Q: What does DFT (r2SCAN) give for ZnGaPS (space group R3m)?
A: The bulk elastic modulus is 82 GPa.

Q: What does DFT (r2SCAN) give for Cu2AgIn intermetallic (space group No. 44)?
A: The bulk elastic modulus is 113 GPa.

Task: estimate the DFT (r2SCAN) result for cobalt indium antimonide (CoInSb) (space group No. 216).
Answer: bulk elastic modulus 75 GPa

Q: What does DFT (r2SCAN) give for Sr3CaZn2 intermetallic (space group No. 99)?
A: The bulk elastic modulus is 21 GPa.

Q: What does DFT (r2SCAN) give for Zr2PdPtCu2Al2 (space group No. 115)?
A: The bulk elastic modulus is 159 GPa.

Q: What does r²SCAN+rVV10 give for CaSb2S4 (space group C2)?
A: The bulk elastic modulus is 30 GPa.

Task: estimate the r²SCAN+rVV10 result for Ca3BN2I3 (space group No. 155).
Answer: bulk elastic modulus 26 GPa

Task: estimate the DFT (r2SCAN) result for potassium indium chromium oxide (KInCr2O8) (space group No. 12).
Answer: bulk elastic modulus 28 GPa

Q: What does DFT (r2SCAN) give for Mo3(P2O7)2 (space group No. 2)?
A: The bulk elastic modulus is 86 GPa.

Q: What does DFT (r2SCAN) give for TeO2 (space group No. 5)?
A: The bulk elastic modulus is 29 GPa.
Measurements on TeO2 (paratellurite, P41212) find a bulk modulus of 45 GPa (298 K, adiabatic).

Q: What does DFT (r2SCAN) give for Zr3Ti3Ge2P (space group No. 189)?
A: The bulk elastic modulus is 146 GPa.

Q: What does DFT (PBEsol) give for copper silicide (Cu3Si2) (space group No. 12)?
A: The bulk elastic modulus is 140 GPa.

Task: estimate the revPBE+D3 result for wolframite-type MgWO4 (space group No. 13).
Answer: bulk elastic modulus 140 GPa
When MgWO4 (P2/c) is measured, the bulk modulus is 160 GPa (wolframite, powder, high-pressure x-ray diffraction).

Task: estimate the DFT (r2SCAN) result for ScMoAl intermetallic (space group No. 38).
Answer: bulk elastic modulus 126 GPa

Task: estimate the DFT (r2SCAN) result for KCu3Au2 intermetallic (space group No. 191).
Answer: bulk elastic modulus 84 GPa

Task: estimate the DFT (PBEsol) result for VAl intermetallic (space group No. 65).
Answer: bulk elastic modulus 154 GPa

Q: What does DFT (r2SCAN) give for MnFe4Ga intermetallic (space group No. 2)?
A: The bulk elastic modulus is 135 GPa.

Q: What does DFT (r2SCAN) give for scandium iron silicide (ScFe4Si2) (space group No. 58)?
A: The bulk elastic modulus is 139 GPa.

Task: estimate the MACE-MPA-0 (machine-learned potential) result for CaSn3 intermetallic (space group No. 221).
Answer: bulk elastic modulus 42 GPa

Q: What does DFT (r2SCAN) give for Ti2Te (space group C2/m)?
A: The bulk elastic modulus is 70 GPa.

Q: What does r²SCAN+rVV10 give for Pr2SiO4(CN2) (space group No. 2)?
A: The bulk elastic modulus is 100 GPa.

Task: estimate the DFT (r2SCAN) result for scandium iridium boride (Sc2Ir12B7) (space group No. 174).
Answer: bulk elastic modulus 288 GPa

Q: What does DFT (r2SCAN) give for Pd9ZnIn2 intermetallic (space group No. 123)?
A: The bulk elastic modulus is 164 GPa.

Q: What does PET-OMat-S (machine-learned potential) give for CoAu2CuSn4 (space group P3m1)?
A: The bulk elastic modulus is 83 GPa.

Task: estimate the r²SCAN+rVV10 result for SbOSe (space group No. 5).
Answer: bulk elastic modulus 22 GPa

Task: estimate the r²SCAN+rVV10 result for zinc aluminum sulfide (Zn5Al2S8) (space group No. 119).
Answer: bulk elastic modulus 68 GPa

Task: estimate the DFT (PBEsol) result for TiCu2 intermetallic (space group No. 191).
Answer: bulk elastic modulus 154 GPa

Task: estimate the PET-OMat-S (machine-learned potential) result for Ir2FeNi (space group I-4m2).
Answer: bulk elastic modulus 186 GPa

Q: What does hybrid DFT (HSE06) give for barium palladium gallium arsenide (Ba2Pd6GaAs) (space group No. 166)?
A: The bulk elastic modulus is 81 GPa.

Q: What does PET-MAD-S 1.6 (machine-learned potential) give for Li2HgSiS2Se2 (space group Fmm2)?
A: The bulk elastic modulus is 39 GPa.

Q: What does r²SCAN+U give for barium thulium nickel oxide (BaTm2NiO5) (space group No. 71)?
A: The bulk elastic modulus is 154 GPa.

Task: estimate the r²SCAN+rVV10 result for K2IrBr6 (space group Fm-3m).
Answer: bulk elastic modulus 21 GPa